First-principles data

compound	space group	system	method	calculated VBM–CBM gap [eV]	experiment
strontiofluorite (strontium fluoride)	-	+0.75% biaxial strain in the (110) plane	WC	6.92	-
IBr2Cl	#51	-	HSE06	2.05	-
WMoSe4	#187	-	HSE06@PBE	1.20	Mo0.5W0.5Se2 (monolayer, P63/mmc): optical gap 1.65 eV (monolayer, 12 K, photoluminescence)
BeTe	F-43m	at 4 GPa	PBE0@PBE	3.08	BeTe (F-43m) at ambient pressure: band gap 2.8 eV (indirect)
Ag2HgTeI2	#44	no spin	HSE06+D3	1.61	-
HgSiSe3	#20	-	an optimally tuned hybrid with spin-orbit coupling	2.48	-
NaYS2	R-3m	at 2 GPa	HSE06	3.14	NaYS2 (R-3m): band gap 4.01 eV (doped, band edge in photoluminescence excitation)
thallium triborate (TlB3O5)	#15	-	r2SCAN+rVV10	4.03	-
ThMnOsGe2	#119	-	r²SCAN	0.00	-
YLuNi2Sb2	#115	-	PBE0	1.16	-
Ca3PbSe4	#221	-	HSE06	1.43	-
orthorhombic magnesium germanium nitride	#33	-	r2SCAN+rVV10	3.35	MgGeN2 (Pna21): band gap 4.28 eV (film, optical transmittance)